Calculated properties

VBi₃O₇ (space group P1̄, triclinic)
functional: r2SCAN
hole mass (at 5° from [110]): 8.7 m_e
hole mass (at 31° from [1−1−1]): 22 m_e
hole mass (at 9° from [1−11]): 38 m_e

FeBrCl₂ (space group Imma, orthorhombic)
functional: r²SCAN+U+rVV10
Curie Weiss temperature: -104 K

Fe₄YB (space group P6/mmm, hexagonal), double counting: fixed, bands: r2scan, kelvin: 600
functional: r²SCAN+DMFT at 600 K with a fixed double counting
magnetic ions' share of the states at the poorer edge of the gap by DMFT, taken as 0 if there is no gap or a wide band sets it: 0.00 %

epsilon-NbN (space group P63/mmc), at 3 GPa
functional: TM
volume: 11 Å³/atom
experiment: NbN (Fm-3m) at ambient pressure: volume 10.52 Å³/atom (diffraction)